Computed values

1. TiHfSe4 (P2/m), -2% biaxial strain in the (100) plane: r²SCAN+D3(BJ) a-axis lattice constant 6.174 Å, b 3.580 Å, lattice parameter c 6.200 Å, density 6.570 g/cm^3, average distance from each atom to its closest neighbor 2.570 Å, shortest Ti nearest-neighbour distance 2.557 Å
2. C20H17ClN2O4 (P1), at 4 GPa: HSE06+D3 a-axis lattice constant 5.119 Å, b 8.751 Å, lattice parameter c 8.943 Å, density 1.755 g/cm^3, average distance from each atom to its closest neighbor 1.156 Å, shortest H nearest-neighbour distance 1.027 Å [observed: C20H17ClN2O4 (P1): a = 5.711, b = 9.011, c = 9.451 Å (single crystal, 296 K, single-crystal X-ray diffraction, on the paper's own axes)]
3. Ni2Ir (I4/mmm), Pt_Ir, 20% Pt: GGA-PBEsol a-axis lattice constant 2.622 Å, lattice parameter c 10.28 Å, average bond length at the dopant site (12 nearest neighbors) 2.594 Å, relative change in volume per atom 0.502 %
4. Ga4Al2As3Sb3 (P3m1): r²SCAN a-axis lattice constant 4.184 Å, lattice parameter c 20.53 Å, density 4.924 g/cm^3, average distance from each atom to its closest neighbor 2.519 Å, shortest Ga nearest-neighbour distance 2.450 Å, maximum first-shell bond length around gallium 2.653 Å
5. palmierite-type barium orthovanadate, -2% biaxial strain in the (0001) plane: HSE a-axis lattice constant 5.693 Å, lattice parameter c 21.54 Å, density 5.289 g/cm^3, average distance from each atom to its closest neighbor 1.923 Å, shortest V nearest-neighbour distance 1.690 Å, maximum first-shell bond length around vanadium 1.703 Å [observed: unstrained Ba3V2O8 (R-3m): a = 5.78, c = 21.34 Å (single crystal, 298 K), density 5.14 g/cm³]
6. artroeite (H2PbAlO2F3), N_O (3-fold site), 1 in 8: HSE a-axis lattice constant 5.075 Å, b 6.408 Å, lattice parameter c 6.855 Å, mean nearest-neighbor distance dNN of the dopant site 1.018 Å, relative change in volume per atom 0.617 %
7. MgCa2NSb (P4/mmm): r²SCAN a-axis lattice constant 4.912 Å, lattice parameter c 4.303 Å, density 3.842 g/cm^3, average distance from each atom to its closest neighbor 2.496 Å
8. Co2WNb2Ti (I4mm), -1.5% biaxial strain in the (001) plane: r²SCAN a-axis lattice constant 4.372 Å, lattice parameter c 18.17 Å, density 10.24 g/cm^3, average distance from each atom to its closest neighbor 2.635 Å, shortest Ti nearest-neighbour distance 2.586 Å, maximum first-shell bond length around titanium 3.182 Å